Computed values

r2SCAN run on hexagonal TiAs (space group P63/mmc) finished: zero-point volume expansion = 0.49 % of volume, V(300 K) = 17.45 Å³ per atom, ρ(300 K) = 5.84 g/cc, static bulk modulus B0 = 126 GPa, bulk modulus at 0 K = 124 GPa, bulk modulus at 300 K = 121 GPa
r2SCAN run on FeSi-type CrSi finished: zero-point volume expansion = 0.69 % of volume, V(300 K) = 12.47 Å³ per atom, ρ(300 K) = 5.33 g/cc, static bulk modulus B0 = 155 GPa, bulk modulus at 0 K = 151 GPa, bulk modulus at 300 K = 148 GPa [experimental value: volume 12.33 Å³/atom (diffraction), density 5.43 g/cm³ (cubic, theoretical density)]
r2SCAN run on Ti8ON7 (space group Fm-3m) finished: zero-point volume expansion = 0.72 % of volume, V(300 K) = 9.63 Å³ per atom, ρ(300 K) = 5.35 g/cc, static bulk modulus B0 = 282 GPa, bulk modulus at 0 K = 275 GPa, bulk modulus at 300 K = 272 GPa
r2SCAN run on Ta2AlC MAX phase finished: zero-point volume expansion = 0.44 % of volume, V(300 K) = 14.37 Å³ per atom, ρ(300 K) = 11.58 g/cc, static bulk modulus B0 = 207 GPa, bulk modulus at 0 K = 203 GPa, bulk modulus at 300 K = 201 GPa [experimental value: density 11.82 g/cm³ (theoretical density from lattice parameters), bulk modulus 251 GPa (MAX phase)]